Entropy at 300 K, by material and method

pyrite-type RuTe2: calculated: DFT (PBEsol) 96.54 J/(K mol RuTe2); DFT (r2SCAN) 97.74 J/(K mol RuTe2); PET-OMAD-S (machine-learned potential) 99.63 J/(K mol RuTe2); DFT-LDA 95.88 J/(K mol RuTe2) | measured: 94.95 J/(mol K) (standard entropy, powder, 298.15 K, adiabatic calorimetry)
InI (Cmcm): calculated: DFT (PBEsol) 117.2 J/(K mol InI) | measured: 130 J/(mol K) (standard entropy, 298 K); 131.5 J/(mol K) (standard entropy, 298 K)
marcasite-type OsP2 (Pnnm): calculated: DFT (PBEsol) 61.38 J/(K mol OsP2); DFT-LDA 60.84 J/(K mol OsP2) | measured: 20 cal/(mol K) (standard entropy, 298 K); 82.01 J/(mol K) (standard entropy, orthorhombic, 298 K); 84 J/(mol K) (standard entropy, 298 K)
c-BP: calculated: DFT-LDA 19.4 J/(K mol BP); DFT (r2SCAN) 18.94 J/(K mol BP); PET-OMAD-S (machine-learned potential) 21.5 J/(K mol BP); DFT (PBEsol) 19.82 J/(K mol BP); DFT (PBE) 20.02 J/(K mol BP) | measured: 6.4 cal/(mol K) (standard entropy, cubic, 298 K); 27 J/(mol K) (standard entropy)
rock-salt MgSe (Fm-3m): calculated: DFT (r2SCAN) 65.26 J/(K mol MgSe); DFT (PBEsol) 66.22 J/(K mol MgSe); PET-OMAD-S (machine-learned potential) 67.54 J/(K mol MgSe); DFT-LDA 65.04 J/(K mol MgSe); DFT (PBE) 68.14 J/(K mol MgSe) | measured: 62.76 J/(mol K) (standard entropy, rock salt, 298 K)
zinc-blende ZnSe (F-43m): calculated: DFT (PBEsol) 72.32 J/(K mol ZnSe); DFT (PBE) 74.4 J/(K mol ZnSe); DFT-LDA 70.8 J/(K mol ZnSe); PET-OMAD-S (machine-learned potential) 72.46 J/(K mol ZnSe) | measured: 71.1 J/(mol K) (standard entropy, cubic, 298 K)
NiAs-type NiTe (P63/mmc): calculated: DFT (PBEsol) 77.3 J/(K mol NiTe); PET-OMAD-S (machine-learned potential) 78.38 J/(K mol NiTe) | measured: 80.1 J/(mol K) (standard entropy, 298 K); 19.13 cal/(mol K) (standard entropy, NiAs type, 298 K)
Sr (Fm-3m): calculated: DFT-LDA 52.05 J/(K mol Sr); DFT (PBEsol) 52.88 J/(K mol Sr); PET-OMAD-S (machine-learned potential) 53.64 J/(K mol Sr); DFT (r2SCAN) 53.69 J/(K mol Sr) | measured: 55.7 J/(mol K) (standard entropy, single crystal, 298.15 K); 54.4 J/(mol K) (standard entropy, 298 K); 54.39 J/(mol K) (standard entropy, 298 K)